First-principles data

r2SCAN+rVV10 predicts that the tin telluride Sn3Te [P4/mmm] has an E_form of -0.07 eV atom⁻¹.
r2SCAN gives Mn3Ni2RhP3 [Amm2] an E_form of -0.66 eV atom⁻¹.
rMS-RPBEl gives ThSi2-type BaGe2 an E_form of -0.52 eV atom⁻¹.
OFR2 predicts that LaYScGaC [Pmmm] (m/n superlattice, m = 1, n = 1) (remark: doubtful: it includes the strain energy of another functional's geometry) has an E_form of -0.51 eV atom⁻¹.
PET-MAD-S 1.6 (machine-learned potential) predicts that the titanium ruthenium molybdenum carbide Ti2RuMoC4 [P2/m] has an E_form of -0.36 eV atom⁻¹.
r2SCAN+rVV10 gives RbSb [P212121] an E_form of -0.57 eV atom⁻¹. When it is measured, the formation enthalpy is -100 kJ/mol (298.15 K, National Bureau of Standards selected value).
r2SCAN predicts that the Pr-Pd-In compound PrPdIn [P-62m] has an E_form of -0.86 eV atom⁻¹.
r2SCAN gives the Ti-Zn-Sn compound Ti12Zn3Sn [Im-3m] an E_form of -0.16 eV atom⁻¹.
PET-OMAD-S (machine-learned potential) predicts that ordered Ge0.2Sn0.8Se0.2Te0.8 [I4mm] has an E_form of -0.27 eV atom⁻¹.
r2SCAN predicts that the yttrium scandium sulfide YScS3 [Pnma] has an E_form of -2.30 eV atom⁻¹.
PBEsol gives ordered PbMnS1.5Te0.5 [Pm] an E_form of -0.36 eV atom⁻¹.
r2SCAN+rVV10 predicts that Cs3Cu2NpCl9 [C2/m] has an E_form of -1.90 eV atom⁻¹.
r2SCAN gives Zr6CO2N3 [C2/m] an E_form of -2.06 eV atom⁻¹.
r2SCAN gives the Ca-Rh-Ga compound Ca3Rh4Ga2 [C2/m] an E_form of -0.60 eV atom⁻¹.
rSCAN gives RhSn2 [Fm-3m] an E_form of -0.39 eV atom⁻¹.
SCAN gives Na2TeBr4I2 [C2/m] (remark: doubtful: it includes the strain energy of another functional's geometry) an E_form of -1.06 eV atom⁻¹.
OFR2 gives the titanium germanide TiGe [P4/mmm] an E_form of 0.05 eV atom⁻¹.
r2SCAN gives ZnPdP2O7 [Imma] an E_form of -1.89 eV atom⁻¹.
r2SCAN predicts that the barium magnesium fluoride BaMgF4 [Cmc21] has an E_form of -4.02 eV atom⁻¹.
r2SCAN gives ScNi8In3 [P3m1] an E_form of -0.20 eV atom⁻¹.
r2SCAN predicts that the cesium thallium vanadium oxide Cs3TlV2O8 [P-3m1] has an E_form of -2.18 eV atom⁻¹.
r2SCAN+rVV10 predicts that Na3La2PuS6 [C2/m] has an E_form of -2.06 eV atom⁻¹.
r2SCAN predicts that the strontium magnesium cobalt germanide SrMgCo2Ge2 [P-3m1] has an E_form of -0.30 eV atom⁻¹.
BEEF-vdW predicts that the Ba-Pd-Ni-Ga compound BaPdNiGa [R3m] has an E_form of -0.50 eV atom⁻¹.